DFT results

| compound | space group | system | method | remark | result | lab value |
|---|---|---|---|---|---|---|
| lead bromide iodide | Aem2 | - | rev-vdW-DF2, at 0 K, by one route | - | P<sub>s</sub> 15.2 μC cm⁻² | - |
| Th2HfSi2 | P4/mbm | - | r2SCAN | - | mass per unit volume 9.91 g/cm^3; decomposition energy (negative if stable) 88 meV per atom; cohesive energy of the solid 6.17 eV per atom; DOS at the Fermi level 0.73 per eV per atom | - |
| wurtzite boron phosphide | - | at 8 GPa | PBEsol on HSE06 bands with spin–orbit coupling | doubtful | electron mobility averaged over all directions at 300 K 3496 cm² V⁻¹ s⁻¹; electron mobility in the ab plane at 300 K 2818 cm² V⁻¹ s⁻¹; mobility of electrons parallel to the c axis at T = 300 K 4853 cm² V⁻¹ s⁻¹; directionally averaged hole mobility at 300 K 1876 cm² V⁻¹ s⁻¹; basal-plane μ<sub>p</sub> at 300 K 2018 cm² V⁻¹ s⁻¹ | BP (F-43m): hole mobility 500 cm²/(V s) (1e+18 carriers per cm³, 295 K); BP (F-43m) at ambient pressure: electron mobility 40 cm²/(V s) (300 K), electron mobility 120 cm²/(V s) (300 K, drift mobility, purest material), hole mobility 70 cm²/(V s) (300 K) |
| NaO<sub>2</sub>PdRb | P2<sub>1</sub>/m | - | r2SCAN | - | cell volume per atom 15.3 A^3/atom | - |
| TiTa2Ru3 | P4/mmm | - | MACE-MPA-0 (machine-learned potential) | - | elastic stiffness c44 56.88 GPa; Poisson's ratio (Voigt–Reuss–Hill average) 0.364; isotropic aggregate V<sub>P</sub> 4.915 km/s; v<sub>t</sub> (polycrystal) 2.270 km/s; Debye temperature Θ<sub>D</sub> from the average sound velocity 305.6 K | - |
| Mg3S2 | R32 | - | LDA | - | D(E) averaged from about 0.2 eV below to about 0.2 eV above E<sub>F</sub> 0.486 states/eV per atom | - |
| F<sub>4</sub>HgLu<sub>2</sub>S<sub>2</sub> | P-3m1 | - | r2SCAN+rVV10 | - | mass per unit volume 8.70 g/cm^3; decomposition energy (negative if stable) 98 meV per atom; cohesive energy of the solid 5.21 eV per atom | - |
| magnesium bromate | Fdd2 | - | r2SCAN | - | net magnetic moment μ 0.00 μ_B/atom | - |